Simulation summary

With r2SCAN+rVV10, we obtain for VS3 in P21/m a mass density of 3.57 g/cm^3.

With r2SCAN meta-GGA, we obtain for an Au4Zn(0 0 1) slab in C2/m a WF of 5.03 eV.

Experiment gives Gd3Ga5O12 (Ia-3d) a bulk modulus of 172 GPa (garnet, single crystal, 298 K, from single-crystal stiffnesses). With r2SCAN meta-GGA, we obtain for GGG (Gd3Ga5O12) a bulk modulus K of 173 GPa.

With r2SCAN with HSE06 band edges, we obtain for Ni vacancy in SrNiF6 in R-3m (remark: further charges may be stable) a FWHM at 300 K of the luminescence from hole capture by a centre of charge -2 of 0.48 eV.

With r2SCAN+rVV10 with HSE06 band edges, we obtain for Fm-3m KF(100) on Cc Ga2Se3(010) a valence band discontinuity ΔE_v (positive if higher in KF) of -3.56 eV and a conduction band discontinuity ΔE_c (positive if higher in KF) of 2.79 eV.

With r2SCAN meta-GGA, we obtain for starovaite (KCu5V3O13) a CBM effective mass of 5.30 m₀.

Calculations on V3CoRh6 in P21/m with r2SCAN meta-GGA yield a minimum cobalt–rhodium bond distance d_min of 2.54 Å, a minimum vanadium–rhodium bond distance d_min of 2.57 Å and a d_NN(Rh–Rh) of 2.63 Å.

With r2SCAN+D3(BJ), we obtain for Pt3Se4Te2 in P3m1 (-0.8% uniaxial strain along [11-20]) a mean ε_trans of 0.402 %.

With r2SCAN+SOC, we obtain for negative charge carriers (e⁻) in InSiTe3 in P-31m (remark: The undoped crystal's own electrons and holes change the coefficient by 10 μV/K or more up to 10¹⁸ per cm³ at 600 K and up to 10¹⁹ at 900 K, and the second set's often at heavier doping and lower temperature too. Those values hang on the gap, and on giving electrons and holes the same relaxation time. r2SCAN usually makes a gap too narrow. HSE06 gives these bands a gap of 0.81 eV) a Seebeck coefficient at 300 K and a carrier concentration of 1e+18 cm⁻³ of -477 μV/K, a Seebeck coefficient at 300 K and a carrier concentration of 1e+19 cm⁻³ of -281 μV/K, a Seebeck coefficient at 300 K and a carrier concentration of 1e+20 cm⁻³ of -109 μV/K and a Seebeck coefficient at 300 K and a carrier concentration of 1e+21 cm⁻³ of -31 μV/K.

Calculations on NaNiPS4 in I4/mcm with r2SCAN meta-GGA yield a net magnetization of 0.00 μB per atom.

As measured, Cs3GeSe3 (C2/c) has a volume of 37.58 Å³/atom (293 K, diffraction). Calculations on Cs3GeSe3 in C2/c with r2SCAN+rVV10 yield a volume per atom of 36.8 A^3/atom.

Calculations on Ba2Cu5O10 in P2/m with r2SCAN meta-GGA yield a maximum local magnetic moment of 0.12 Bohr magnetons, a magnetisation μ_0M of 0.04 T, a magnitude of the spin polarization at the Fermi level of 91 % and a magnetic energy difference ΔE = E_other − E_FM (lowest-energy other order) of 17 meV per magnetic atom.

With r2SCAN shifted to the HSE06 gap+SOC, we obtain for NaTlPb2Cl6 in R3 a refractive index for 589 nm light polarised normal to the c axis of 2.10 and a n_c(589 nm) of 2.06.

Calculations on β-BaCu4S3 with r2SCAN+SOC (remark: The undoped crystal's own electrons and holes change the coefficient by 10 μV/K or more up to 10¹⁸ per cm³ at 300 K, up to 10¹⁹ at 600 K and up to 10²⁰ at 900 K, and the second set's often at heavier doping and lower temperature too. Those values, of which some even have their sign reversed, hang on the gap, and on giving electrons and holes the same relaxation time. r2SCAN usually makes a gap too narrow. HSE06 gives these bands a gap of 0.88 eV) yield an undoped c-axis Seebeck coefficient at 600 K of -234 μV/K and an undoped c-axis Seebeck coefficient at 900 K of -202 μV/K.

With r2SCAN+rVV10, we obtain for cubic SrTiO3 (100) covered by cubic CaO (100) an interfacial work of separation of 1.27 J m-2, a closest atomic contact across the interface of 2.14 Å and an interface dipole Δ of -2.45 eV.

Calculations on Sc3MgC in P63/mmc with r2SCAN meta-GGA yield a wavelength of the reflectance dip of 470 nm and a reflectance at the dip of 37 %.